DFT results

With HSEsol, we obtain for the (100) face of Ga3ZnCa in I4mm (8.3 Å film) a calculated band gap of 0.00 eV. Calculations on CoLaSi3 in Fmm2 with HSE06 yield a calculated band gap of 0.00 eV. With r²SCAN, we obtain for SnZnCaSr in F-43m a calculated band gap of 0.00 eV. Calculations on AuIr2Cr3Zr6 in Cmmm with TM yield a calculated band gap of 0.00 eV. With PBEsol+DMFT, we obtain for NiTiP in Pnma a calculated band gap of 0.00 eV. With HSE06, we obtain for Bi2Ba6PSe in P21/c a calculated band gap of 0.00 eV. Calculations on MoZnF6 in C2/m with LDA (VWN) yield a calculated band gap of 0.00 eV. With HSE06, we obtain for NbTh3N6 in Cmc21 a calculated band gap of 0.00 eV. With HSE06, we obtain for RbAs4O6I in P6/mmm a calculated band gap of 3.63 eV. With HSE06, we obtain for Mg2AsN3 in Cmc21 a calculated band gap of 4.10 eV. Calculations on CrHgNaCl6 in P-31c with r2SCAN+U+rVV10 yield a calculated band gap of 2.76 eV. With HSE06, we obtain for AgKCl3 in R-3c (-1.6% biaxial strain in the (0001) plane) a calculated band gap of 0.00 eV. Calculations on PtZr2S2Se4 in P3m1 with HSE06+D3(BJ) yield a calculated band gap of 0.72 eV. With HSE06, we obtain for the (10-10) surface of Pb3Sn3S2Se4 in P-3m1 (7.3 Å film) a calculated band gap of 1.16 eV. With HSE06, we obtain for PbS2 in I4/mcm a calculated band gap of 0.53 eV. With HSE06, we obtain for AgPdSn2F11 in C2/m a calculated band gap of 2.50 eV. Calculations on Al3NiNb2 in P63/mmc with HSE06 yield a calculated band gap of 0.00 eV. With r²SCAN, we obtain for Sn3Cd6La2 in P-62m a calculated band gap of 0.00 eV. With r²SCAN, we obtain for Ni2N in Pbcn a calculated band gap of 0.00 eV. Calculations on SbH in Aem2 with BEEF-vdW (remark: doubtful: it relaxed to a cell whose proportions differ from the given one's by over 8%) yield a calculated band gap of 0.28 eV. With r2SCAN+rVV10, we obtain for TaBa2As3 in Cmcm a calculated band gap of 0.00 eV. Calculations on CsSb4O6Cl in P6/mmm with HSE06 yield a calculated band gap of 3.93 eV. Calculations on ZnCa2N2 in I4/mmm with HSEsol yield a calculated band gap of 1.60 eV. In the lab, ZnCa2N2 (I4/mmm) shows a band gap of 1.6 eV (crystalline ZnCa2N2, powder). With HSE06, we obtain for Mo2InLiO8 in C2/c a calculated band gap of 4.30 eV. With DD-RSH-CAM with spin-orbit coupling, we obtain for AlSrLiN2 in P21/c a calculated band gap of 4.14 eV. With r²SCAN, we obtain for Al6Ga5La3 in Pmmn a calculated band gap of 0.00 eV. With HSE06, we obtain for InZrY2N in P4/mmm a calculated band gap of 0.00 eV. With HSE06+D3, we obtain for chalcopyrite GaCuTe2 a calculated band gap of 1.58 eV. In experiments on it, the band gap is 1.23 eV (chalcopyrite). Calculations on AlNb2TaB8 in P6/mmm with HISS+SOC yield a calculated band gap of 0.00 eV. With HISS, we obtain for Pd4PtAg4 in I4/mmm a calculated band gap of 0.00 eV. Calculations on α-KHF2 in I4/mcm with revPBE+D3 yield a calculated band gap of 7.21 eV. Calculations on Zn3Cd4MgS8 in P3m1 (+0.8% uniaxial strain along [0001]) with r²SCAN yield a calculated band gap of 1.72 eV.